Computed values

When FeCo (space group R-3m, #166) is calculated with DFT-r2SCAN, the formation energy is 0.01 eV per atom.
When the (10-10) surface of MgPd3Cu2 (space group P-3m1, #164) (3.7 Å thin film) is calculated with DFT-r2SCAN, the mean distance to the nearest neighbour is 2.499 Å, the distance between the film's outermost nuclei is 2.350 Å and the shortest distance between two atoms is 2.458 Å.
When cadmium metastannate (space group C2/m, #12) is calculated with rVV10, the lowest optical phonon at the zone centre (negative if imaginary) is 67.29 cm⁻¹.
We ran r2SCAN+rVV10 on P42/mnm GeO2(100) on R-3m KNdTe2(10-11) and found that its work of separation is 0.56 J/m², its shortest distance across is 2.44 Å and its interface dipole is 1.74 eV.
When Rb3PuF7 (space group Cm, #8) is calculated with DFT-r2SCAN, the calculated band gap is 1.98 eV.
When Hf10Ga6C (space group P-31m, #162) is calculated with DFT-r2SCAN, the states at the Fermi level is 0.63 per eV per atom.
When the orthorhombic Zr3AlN(001)/chalcopyrite copper indium telluride (103) interface is calculated with r2SCAN+rVV10, the shortest distance across is 2.83 Å and the interface dipole is -0.99 eV.
When the trimolybdenum silicide/germanium(110) interface is calculated with r2SCAN with HSE06 band edges, the electron barrier is 0.457 eV and the hole barrier is 0.196 eV.
We ran DFT-r2SCAN on the (170) surface of Y2Zn3 (space group Cmcm, #63) and found that its surface energy is 1.14 J/m².
We ran DFT-r2SCAN on the (10-10) surface of GdAgGe (space group P-62m, #189) (half a plane of GdAgGe termination above Ag) and found that its work function is 3.62 eV.
When a dilute Pt solute in delta-tungsten mononitride is calculated with DFT-r2SCAN (remark: it replaces W; with a chemical potential of 0.0 eV for the replaced atom), the heat of solution from its element is 1.18 eV.
When BaSnTeO6 (space group P312, #149) is calculated with DFT-r2SCAN, the volume is 15.9 Å³ per atom.
We ran revPBE on hexagonal diiron phosphide and found that its bulk modulus is 210 GPa. In experiments on Fe2P (P-62m), the bulk modulus is 165 GPa (powder).
When YTaON2 (space group Pnma) is calculated with DFT-r2SCAN, the field gradient Vzz (Y) is -3.74 ×10²¹ V/m², the field gradient's asymmetry (Y) is 0.23, the field gradient Vzz (Ta) is 35.6 ×10²¹ V/m², the field gradient's asymmetry (Ta) is 0.23, the quadrupole coupling size (Ta) is 2730 MHz and the highest NQR line (Ta) is 582 MHz.
When C16H14K2N6O5 (space group C2) is calculated with r2SCAN+rVV10, the vibrational free energy (50 K) is 191 meV/atom, the vibrational free energy (100 K) is 189 meV/atom, the vibrational free energy (200 K) is 183 meV/atom, the vibrational free energy (298 K) is 172 meV/atom, the vibrational free energy (600 K) is 119 meV/atom and the vibrational free energy (1000 K) is 11 meV/atom.
When AlSiS (space group R-3m, #166) is calculated with r2SCAN+rVV10, the mean phonon frequency (Al) is 296 cm-1, the mean phonon frequency (Si) is 344 cm-1 and the mean phonon frequency (S) is 246 cm-1.
When CdAl2Te2Se2 (space group P1) is calculated with r2SCAN+rVV10, the field gradient Vzz (Cd) is 2.10 ×10²¹ V/m² and the field gradient's asymmetry (Cd) is 0.29.
When Au2CuGe (space group P4/mmm, #123) is calculated with DFT-r2SCAN, the interband ε2 (0.5 eV) is 36, the interband ε2 (0.75 eV) is 53, the interband ε2 (1 eV) is 45, the interband ε2 (1.25 eV) is 41, the interband ε2 (1.5 eV) is 26 and the interband ε2 (2 eV) is 21.
We ran r2SCAN+rVV10 on the (112) surface of AgZnGaSe3 (space group Cm) and found that its surface energy is 0.50 J/m².
We ran DFT-r2SCAN on Tm2Cu2In (space group P4/mbm, #127) (remark: without LO-TO splitting) and found that its highest zone-center phonon frequency is 190 cm⁻¹.
We ran DFT-r2SCAN on In3AlN4 (space group Cm, #8) (remark: signs depend on the cell's orientation) and found that its electrons' part of the Pockels coefficient (r21) is -1.75 pm/V, its electrons' part of the Pockels coefficient (r33) is -2.08 pm/V, its electrons' part of the Pockels coefficient (r23) is -1.85 pm/V, its electrons' part of the Pockels coefficient (r62) is -1.69 pm/V, its electrons' part of the Pockels coefficient (r13) is 1.12 pm/V and its electrons' part of the Pockels coefficient (r42) is -1.82 pm/V.
We ran DFT-r2SCAN on CaCo3V4O12 (space group Im-3, #204) and found that its density is 5.18 g/cm³, its energy above competing phases is 63 meV/atom, its cohesive energy is 5.71 eV/atom and its states at Fermi level is 0.09 per eV per atom.
We ran DFT-r2SCAN on V3Mn5 (space group Cmmm) (remark: metallic, and in good metals electrons carry most of the heat) and found that its bulk over shear modulus is 1.15, its longitudinal sound speed is 5.60 km/s, its transverse sound speed is 3.55 km/s, its mean sound speed is 3.91 km/s, its Debye temperature is 484 K and its minimum lattice thermal conductivity is 1.2 W/(m K).
When the orthorhombic lanthanum ferrite (110)/hexagonal beryllium oxide (0001)A interface is calculated with r2SCAN+rVV10 with HSE06 band edges, the valence offset (film less substrate) is 4.52 eV and the conduction offset (film less substrate) is -1.41 eV.